DFT results

Zr2TiNi9 in R-3m, rhombohedral
functional: r²SCAN
magnetic moment per atom: 0.00 μB/atom

delta′-niobium(III) nitride
functional: SevenNet-0 (machine-learned potential)
atomic volume: 11.0 Å³/atom
expt.: volume 10.55 Å³/atom (diffraction)

BaNiN in Pnma, orthorhombic
functional: r2SCAN+rVV10
maximum local magnetic moment: 0.48 μ_B
magnetic polarization J: 0.00 T
magnitude of the spin polarisation P at the Fermi energy: 0.0 %
FM stabilisation energy against the most favourable competing order: -18 meV per magnetic atom

BaBiO2Cl in Cmcm
functional: r²SCAN
self-trapping energy E_ST of a hole: 0.35 eV
hole polaron level above the VBM: 1.90 eV

BaIr2SiP in I4mm, tetragonal, (001) face, different surface termination
functional: r²SCAN
specific surface energy: 0.90 J/m^2

PbHgF8 in C2/m, monoclinic
functional: HSE06
computed smallest direct gap: 3.95 eV

HfIrGe in P-62m
functional: r²SCAN
enthalpy of formation: -0.89 eV atom⁻¹

Ag3Cu3Sn2 in P-6m2, hexagonal
functional: AM05
DOS within ~0.2 eV of E_F: 0.262 states/eV per atom

Hf3AlN in Pm-3m, cubic
functional: GGA-PBE
atomic volume: 17.2 Å³/atom

NaVW2O8 in P1, triclinic
functional: r2SCAN+U
enthalpy of formation: -2.21 eV atom⁻¹

SnAl2HfO6 in R3
functional: mBJ
computed bandgap: 3.36 eV

ZnSnS3 in P3m1, started as P3m1
functional: PBE+D3(BJ)
conduction-band effective mass: 0.40 m_0